[r2SCAN+rVV10] LaRhC2 [Amm2]: formation energy per atom = -0.43 eV per atom
[r2SCAN+rVV10] Hf₂NbIn [#123]: mass density = 11.36 g/cm3, cohesive energy of the solid = 5.89 eV per atom, DOS(E_F) = 0.825 per eV per atom
[Boltzmann equation in r2SCAN+rVV10] Na2SrHgSb2 [Pmc21], temperature: 300: average κ_L at room temperature (BTE, r2SCAN) = 0.46 W m⁻¹ K⁻¹, κ_lat along the lowest-conductivity axis (T = 300 K, BTE, r²SCAN) = 0.36 W m⁻¹ K⁻¹, ratio of maximum to minimum directional lattice thermal conductivity at room temperature from the Boltzmann transport equation with the r2SCAN functional = 1.55
[r²SCAN] NaLi₂TaS₄ [#121]: mass density = 3.08 g/cm3, cohesive energy of the solid = 4.35 eV per atom
[HSE06] CuZnSn₃P₅ [#4]: theoretical direct gap E_g^dir = 1.09 eV, theoretical fundamental gap including spin–orbit effects = 1.08 eV
[MACE-MPA-0 (machine-learned potential)] Li2CGe [P63/mmc]: frequency of the lowest Γ-point optical mode (negative values denote imaginary frequencies) = 34.52 1/cm
[PBEsol+DMFT at 600 K with a fixed double counting] Zr₅MnGa₃ [#193], double counting: fixed, kelvin: 600: magnetic-ion character at the poorer band edge in DMFT, set to 0 if gapless or if a wide band determines the gap = 0.0 %
[r2SCAN+U] NiFe2O4 [C2]: mass density = 5.31 g/cm3, formation energy with respect to competing phases = 77 meV per atom [lab value: NiFe2O4 (spinel, Fd-3m): density = 5.38 g/cm³ (X-ray density)]
[PBE] AlB₂N₂P [#119]: volume per atom = 9.5 A^3/atom
[r²SCAN] HfNi₂Si₂(1 0 0) surface [#139], 9.3 Å thick film: surface energy γ = 2.42 J m-2
[r²SCAN] La₂CdO₂Se₂ [#137]: mass density = 6.18 g/cm3, formation energy with respect to competing phases = -13 meV per atom, cohesive energy of the solid = 5.47 eV per atom [lab value: density = 6.256 g/cm³ (tetragonal, calculated from lattice parameters)]
[r2SCAN+rVV10] Tl₂PbO₂ [#164]: mass density = 10.39 g/cm3, cohesive energy of the solid = 3.52 eV per atom
[TPSS] tetragonal SrC₂: volume per atom = 19.2 A^3/atom [lab value: volume = 19.09 Å³/atom (diffraction)]
[r2SCAN, of the electrons alone, at long wavelengths] HoOCl [#129]: birefringence magnitude = 0.062, refractive index = 2.009
[HSE06] BiTaO₄ [#15]: theoretical direct gap E_g^dir = 4.36 eV [lab value: BiTaO4 (P-1): band gap = 3.06 eV (powder, UV-vis diffuse reflectance)]
[PBE] Cr₃Fe₂Sn₃ [#194]: largest atomic magnetic moment = 2.77 μB, J_s = 0.00 T, magnitude of the spin polarization at the Fermi level = 0.0 %, energy gain of the FM state over the most stable alternative spin configuration = -272 meV per magnetic atom